Values from experiment

## SnO2 (P42/mnm, film, UV-visible transmittance)
Lab-measured results
band gap: 3.91 eV

## Bi2Te2S (R-3m, polycrystal, from the Seebeck coefficient against temperature)
Lab-measured results
band gap: 0.22 eV